Calculated properties

At the r2SCAN+U level, Co2As2O5 (P-1) shows a density ρ of 4.76 g/cc.

At the HSE06 level, a substitutional Bi impurity at the Nb site in potassium niobium oxide (KNbO3) (Amm2) (1-in-6 replacement) shows a computed largest spacing between adjacent energy levels near the Fermi level of 2.790 eV and a computed E_gap (HOMO-LUMO) of 2.790 eV.

At the r2SCAN level, PtRuV2 (Cmmm) shows a nearest-neighbour V–Ru distance of 2.52 Å, a V–V nearest-neighbor distance of 2.57 Å and a nearest-neighbour V–Pt distance of 2.65 Å.

At the HSE06 level, the (010) surface of IrCo (Pnma) (8.4 Å film) shows a magnetic moment of 1.43 μB per atom.

According to r2SCAN, IrLaSi2 (Cmcm) has a ρλ figure of merit along the worst transport axis of 46.5 ×10⁻¹⁶ Ω m².

According to r2SCAN+U, RuCuO4 (Pnc2) has a formation enthalpy of -0.88 eV per atom.

At the r2SCAN level, MoCa3O6 (P21/c) shows an E above hull of 8 meV atom⁻¹, a cohesion energy of 5.83 eV per atom and a density ρ of 4.06 g/cc.

At the r2SCAN level, barium pernitride (BaN2) (C2/c) shows a formation enthalpy of -0.68 eV per atom. Experiment gives it a formation enthalpy of -172 kJ/mol.

According to HSE06, NbZrSi2Sb2 (P4mm) (remark: without LO-TO splitting) has a highest-frequency Γ mode without LO–TO splitting of 343 1/cm.

At the PBEsol level, Hf2GaRbO6 (P4/mmm) (biaxially strained by +4.5% in the (110) plane) (remark: doubtful) shows a mh* (harmonic average over directions) of 1.952 m_e.

According to r2SCAN+rVV10, C6H8AgIN2 (P-1) has an elastic modulus c44 of 4.4 GPa, an elastic modulus c55 of 10.2 GPa, an elastic modulus c66 of 6.7 GPa, an elastic modulus c14 of 2.2 GPa, an elastic modulus c15 of -1.8 GPa and an elastic modulus c16 of 0.9 GPa.

At the AM05 level, TiVCSi (P-3m1) (-1.6% uniaxial strain along [0001]) shows an average DOS within approximately ±0.2 eV of the Fermi level of 0.419 states/eV per atom, a strain energy Es of 2.637 meV atom⁻¹ and a σ_uniaxial (tensile > 0) of -4.609 GPa.

At the r2SCAN+rVV10 level, Bi2Ba3 (P-3m1) (for T = 600 K) shows a phononic part of the thermal conductivity for heat flow along the crystallographic a axis of 0.46 W/(m K), a b-axis lattice thermal conductivity of 0.46 W/(m K) and a LTC along the c-axis of 0.46 W/(m K).

At the r2SCAN+rVV10 level, P4/nmm SmSF(001) on F-43m InP(100) shows a work of interfacial separation of 0.30 J/m2, a d_min (film–substrate) of 2.93 Å and an interfacial dipole of 0.26 eV.

At the SevenNet-l3i5 (machine-learned potential) level, Ru2V2Ti2ZrHf (P-4m2) (remark: not the ground state) shows a lowest zone-center optical phonon frequency (negative if imaginary) of 63.41 1/cm.

According to r2SCAN, IrW2Ta3 (P4/mmm) has a DOS at the Fermi level (SOC included) of 0.65 per eV per atom and a spin-orbit-corrected cohesive energy E_coh of 7.64 eV per atom.

According to r2SCAN shifted to the HSE06 gap, Ag3SeF (R3) has a static refractive index n(0) of 2.64, an electronic part of the relative permittivity (εel) of 6.95, an optical constant n at 589 nm of 2.90, a Δn (long-wavelength limit) of 0.057, a double refraction for 589 nm light of 0.114 and a photon energy at which the direct absorption coefficient reaches 1 μm⁻¹ of 1.56 eV.

At the HSE06 level, Cl vacancy in TaI2Cl3 (P-1) (site 2i at 0.27 0.0 0.25) (remark: further charges may be stable) shows a (+/0) donor level above the valence band of 1.58 eV and a (+/0) donor level below the conduction band of 0.86 eV.

At the r2SCAN+rVV10 level, GeS (Pmma) shows an ε′(633 nm) of 5.1 and an imaginary part of the dielectric function at 633 nm of 1.5.

According to r2SCAN, Al4Ni15Hf (P4/mmm) has a ρλ figure of merit along the worst transport axis of 38.2 ×10⁻¹⁶ Ω m² and a spin polarization of the current of 3 %.

At the r2SCAN+rVV10 level, VSb2Se4 (C2/m) (for T = 300 K) shows a median phonon MFP for thermal transport of 22 nm, a thermal-conductivity-weighted median phonon group velocity of 1.7 km/s and a median relaxation time τ of the heat carriers of 11 ps.

At the r2SCAN level, Al2Nb3 (P4/mbm) (under an applied pressure of 10 GPa) shows an optical reflectivity at a wavelength of 589 nm of 50.76 %, an optical constant n at 589 nm of 3.679, an Im(ñ) at 589 nm of 2.827, an optical constant n at 193 nm of 1.356 and an Im(ñ) at 193 nm of 1.927.

According to r2SCAN, Cu2Li3O4 (C2/m) has an elastic modulus c46 of -14.1 GPa.

According to r2SCAN, Ga2La4O9 (P21/c) has a mean Bader atomic volume of lanthanum of 19.4 Å3, a mean Bader atomic volume of gallium of 9.8 Å3 and a mean Bader atomic volume of oxygen of 16.4 Å3.

According to r2SCAN + SOC, electron transport in SnCuSeF (P4/nmm) (remark: The undoped crystal's own electrons and holes change the coefficient by 10 μV/K or more up to 10¹⁸ per cm³ at 600 K and up to 10¹⁹ at 900 K, and the second set's often at heavier doping and lower temperature too. Those values hang on the gap, and on giving electrons and holes the same relaxation time. r2SCAN usually makes a gap too narrow. HSE06 gives these bands a gap of 1.23 eV) has a Seebeck coefficient α for a doping density of 1e+18/cm³ at room temperature of -480 μV K⁻¹, a Seebeck coefficient α for a doping density of 1e+19/cm³ at room temperature of -286 μV K⁻¹, a Seebeck coefficient α for a doping density of 1e+20/cm³ at room temperature of -126 μV K⁻¹ and a Seebeck coefficient α for a doping density of 1e+21/cm³ at room temperature of -47 μV K⁻¹.

According to PBEsol, chalcopyrite zinc germanium arsenide has a V/N of 22.4 Å^3/atom. As measured, it has a volume of 22.40 Å³/atom (diffraction).

According to r2SCAN, Pd2IrMn2Y (Pmmm) has a maximum atomic magnetic moment μ_max of 3.95 Bohr magnetons, a saturation magnetic polarisation Js of 0.03 T, an absolute DOS spin polarization at EF of 3 % and a lowest energy among non-FM spin configurations, referenced to FM of -215 meV per magnetic atom.

At the r2SCAN level, Al3PtZr2 (P63/mmc) shows a density of states at the Fermi level of 0.56 per eV per atom.

At the r2SCAN level, PdLi2TeO6 (Pnn2) shows an E(VB) − E(VB−1) of 0.00 eV.

According to HSE06, CuGe2As3 (Cc) has a computed minimum vertical gap between the valence and conduction bands of 0.11 eV and a computed band gap including spin-orbit coupling of 0.00 eV.

At the r2SCAN+rVV10 level, BiCmBr6 (C2) shows an E above hull of 26 meV atom⁻¹, a cohesion energy of 3.36 eV per atom, a density ρ of 5.45 g/cc, a total magnetic moment of 7 μB per formula unit and a DFT+SOC formation energy of -1.351 eV per atom.

At the r2SCAN level, lanthanum disilicate (La2Si2O7) (P1) shows a Fröhlich α (electrons) of 8.45, a hole Fröhlich coupling constant of 9.07 and an average LO phonon energy of 57 meV.